formula  symmetry  expt.  theory  remark  result
tungsten dichloride dioxide  Pmc21, orthorhombic  -  r2SCAN+rVV10  -  linear pressure coefficient of Eg -118 meV/GPa; calculated derivative of the band gap with respect to ln V 2.22 eV; calculated volume deformation potential of the minimum direct band gap 2.29 eV; bulk modulus B 18.8 GPa
Ba(SCN)Cl  P21/m  -  DFT-r2SCAN  -  linear pressure coefficient of Eg -75.9 meV/GPa; calculated derivative of the band gap with respect to ln V 2.09 eV; calculated volume deformation potential of the minimum direct band gap 0.93 eV; bulk modulus B 27.5 GPa
ZnCdS2  Pmc21, orthorhombic  Cd0.5Zn0.5S (alloy): pressure slope of the gap = 53 meV/GPa  DFT-r2SCAN  -  linear pressure coefficient of Eg 43.6 meV/GPa; calculated derivative of the band gap with respect to ln V -2.97 eV; calculated volume deformation potential of the minimum direct band gap -2.97 eV; bulk modulus B 68.1 GPa
CH3LaO7S  P43, tetragonal  -  r2SCAN+rVV10  -  linear pressure coefficient of Eg 30.0 meV/GPa; calculated derivative of the band gap with respect to ln V -1.39 eV; calculated volume deformation potential of the minimum direct band gap -1.39 eV; bulk modulus B 46.4 GPa
TiLa2BaN4  Cmcm, orthorhombic  -  DFT-r2SCAN  -  linear pressure coefficient of Eg -20.9 meV/GPa; calculated derivative of the band gap with respect to ln V 2.20 eV; calculated volume deformation potential of the minimum direct band gap 2.13 eV; bulk modulus B 105 GPa
Ga2VMoO6  C2/c  -  r2SCAN+U  -  linear pressure coefficient of Eg -9.4 meV/GPa; calculated derivative of the band gap with respect to ln V 1.35 eV; calculated volume deformation potential of the minimum direct band gap 1.09 eV; log-log slope of magnetic moment versus volume 0.20; bulk modulus B 143 GPa
GeVO4  I41md, tetragonal  -  r2SCAN+U  -  linear pressure coefficient of Eg 0.1 meV/GPa; calculated derivative of the band gap with respect to ln V -0.02 eV; calculated volume deformation potential of the minimum direct band gap -0.10 eV; log-log slope of magnetic moment versus volume 0.54; bulk modulus B 256 GPa
Co(VO)2(PO4)2  P21/c  -  r2SCAN+U  -  linear pressure coefficient of Eg -21.4 meV/GPa; calculated derivative of the band gap with respect to ln V 2.17 eV; calculated volume deformation potential of the minimum direct band gap 2.11 eV; log-log slope of magnetic moment versus volume 0.10; bulk modulus B 101 GPa
C20H22CdN8O6  P-1  -  r2SCAN+rVV10  -  linear pressure coefficient of Eg 34.1 meV/GPa; calculated derivative of the band gap with respect to ln V -0.44 eV; calculated volume deformation potential of the minimum direct band gap 0.27 eV; bulk modulus B 12.9 GPa
double perovskite IrNiSr2O6  P21/c, monoclinic  -  r2SCAN+U  -  linear pressure coefficient of Eg -2.5 meV/GPa; calculated derivative of the band gap with respect to ln V 0.38 eV; calculated volume deformation potential of the minimum direct band gap 0.35 eV; log-log slope of magnetic moment versus volume 0.15; bulk modulus B 150 GPa
Y4MnOS6  P63mc  -  DFT-r2SCAN  -  linear pressure coefficient of Eg -41.4 meV/GPa; calculated derivative of the band gap with respect to ln V 3.47 eV; calculated volume deformation potential of the minimum direct band gap 2.86 eV; log-log slope of magnetic moment versus volume 0.14; bulk modulus B 83.9 GPa
K3NdP2O8  P21/m, monoclinic  -  DFT-r2SCAN  4f levels left out  linear pressure coefficient of Eg 36.8 meV/GPa; calculated derivative of the band gap with respect to ln V -2.08 eV; calculated volume deformation potential of the minimum direct band gap -2.06 eV; bulk modulus B 56.4 GPa
MgNiGeO4  Imma  -  r2SCAN+U  -  linear pressure coefficient of Eg 25.1 meV/GPa; calculated derivative of the band gap with respect to ln V -4.82 eV; calculated volume deformation potential of the minimum direct band gap -4.82 eV; log-log slope of magnetic moment versus volume 0.01; bulk modulus B 192 GPa
Cu2La2Ba4O9  P-4n2, tetragonal  -  DFT-r2SCAN  -  linear pressure coefficient of Eg 5.4 meV/GPa; calculated derivative of the band gap with respect to ln V -0.49 eV; calculated volume deformation potential of the minimum direct band gap -0.49 eV; log-log slope of magnetic moment versus volume -0.27; bulk modulus B 90.9 GPa
Ir6Ba7O19  C2/m, monoclinic  -  DFT-r2SCAN  -  linear pressure coefficient of Eg 1.4 meV/GPa; calculated derivative of the band gap with respect to ln V -0.15 eV; calculated volume deformation potential of the minimum direct band gap -0.61 eV; log-log slope of magnetic moment versus volume 0.27; bulk modulus B 110 GPa
RuSrO4F  C2/m, monoclinic  -  DFT-r2SCAN  -  linear pressure coefficient of Eg 20.3 meV/GPa; calculated derivative of the band gap with respect to ln V -0.70 eV; calculated volume deformation potential of the minimum direct band gap -1.05 eV; log-log slope of magnetic moment versus volume 0.00; bulk modulus B 34.6 GPa
Sr3Ga2Sb4  C2/c  -  r2SCAN+rVV10  -  linear pressure coefficient of Eg -24.5 meV/GPa; calculated derivative of the band gap with respect to ln V 0.93 eV; calculated volume deformation potential of the minimum direct band gap 0.22 eV; bulk modulus B 38.2 GPa
Al2IrRhFe2Ti2  P-4m2, tetragonal  -  DFT-r2SCAN  -  linear pressure coefficient of Eg 2.2 meV/GPa; calculated derivative of the band gap with respect to ln V -0.48 eV; calculated volume deformation potential of the minimum direct band gap -0.49 eV; bulk modulus B 221 GPa
lithium calcium borate  Pbca, orthorhombic  -  DFT-r2SCAN  -  linear pressure coefficient of Eg 78.8 meV/GPa; calculated derivative of the band gap with respect to ln V -7.11 eV; calculated volume deformation potential of the minimum direct band gap -7.11 eV; bulk modulus B 90.2 GPa
CaMg2CrN4  Pmn21  -  DFT-r2SCAN  -  linear pressure coefficient of Eg 14.2 meV/GPa; calculated derivative of the band gap with respect to ln V -1.67 eV; calculated volume deformation potential of the minimum direct band gap -2.31 eV; bulk modulus B 118 GPa
Cs2NaAuF6  I4/mmm  -  DFT-r2SCAN  -  linear pressure coefficient of Eg -61.5 meV/GPa; calculated derivative of the band gap with respect to ln V 1.89 eV; calculated volume deformation potential of the minimum direct band gap 1.81 eV; bulk modulus B 30.8 GPa
wurtzite ZnTe  P63mc  ZnTe (F-43m): pressure slope of the gap = 83 meV/GPa, bulk modulus = 50.9 GPa  r2SCAN+rVV10  -  linear pressure coefficient of Eg 97.6 meV/GPa; calculated derivative of the band gap with respect to ln V -5.07 eV; calculated volume deformation potential of the minimum direct band gap -5.07 eV; bulk modulus B 51.9 GPa
GaYBa2S5  Cmc21, orthorhombic  -  r2SCAN+rVV10  -  linear pressure coefficient of Eg -24.4 meV/GPa; calculated derivative of the band gap with respect to ln V 1.13 eV; calculated volume deformation potential of the minimum direct band gap 1.13 eV; bulk modulus B 46.3 GPa
C4H4F3LiO6S  P21/c, monoclinic  -  r2SCAN+rVV10  -  linear pressure coefficient of Eg 58.8 meV/GPa; calculated derivative of the band gap with respect to ln V -0.79 eV; calculated volume deformation potential of the minimum direct band gap -0.79 eV; bulk modulus B 13.5 GPa
NbN2F5  Imm2, orthorhombic  -  r2SCAN+rVV10  -  linear pressure coefficient of Eg -17.2 meV/GPa; calculated derivative of the band gap with respect to ln V 0.17 eV; calculated volume deformation potential of the minimum direct band gap 0.17 eV; bulk modulus B 9.8 GPa
Pd2BaS3  P41212, tetragonal  -  DFT-r2SCAN  -  linear pressure coefficient of Eg 36.2 meV/GPa; calculated derivative of the band gap with respect to ln V -2.07 eV; bulk modulus B 57.2 GPa
IrTaSe4  Cm, monoclinic  -  r2SCAN+rVV10  -  linear pressure coefficient of Eg -58.8 meV/GPa; calculated derivative of the band gap with respect to ln V 2.03 eV; calculated volume deformation potential of the minimum direct band gap 2.56 eV; bulk modulus B 34.6 GPa
BeZn4S5  I-4m2, tetragonal  -  DFT-r2SCAN  -  linear pressure coefficient of Eg 57.8 meV/GPa; calculated derivative of the band gap with respect to ln V -4.74 eV; calculated volume deformation potential of the minimum direct band gap -4.74 eV; bulk modulus B 82.0 GPa
HfGeF6  Fm-3m, cubic  -  DFT-r2SCAN  -  linear pressure coefficient of Eg -84.9 meV/GPa; calculated derivative of the band gap with respect to ln V 5.51 eV; calculated volume deformation potential of the minimum direct band gap 5.51 eV; bulk modulus B 64.9 GPa
ScCuF5  C2/c, monoclinic  -  DFT-r2SCAN  -  linear pressure coefficient of Eg -10.7 meV/GPa; calculated derivative of the band gap with respect to ln V 0.94 eV; calculated volume deformation potential of the minimum direct band gap 0.88 eV; log-log slope of magnetic moment versus volume 0.04; bulk modulus B 88.2 GPa
melilite-type Be2Ho2SiO7  -  -  DFT-r2SCAN  4f levels left out  linear pressure coefficient of Eg 25.1 meV/GPa; calculated derivative of the band gap with respect to ln V -4.46 eV; calculated volume deformation potential of the minimum direct band gap -4.16 eV; bulk modulus B 177 GPa
beryllium oxide  P63/m, hexagonal  BeO (P63mc): bulk modulus = 224.4 GPa  DFT-r2SCAN  -  linear pressure coefficient of Eg 30.7 meV/GPa; calculated derivative of the band gap with respect to ln V -5.53 eV; calculated volume deformation potential of the minimum direct band gap -6.18 eV; bulk modulus B 180 GPa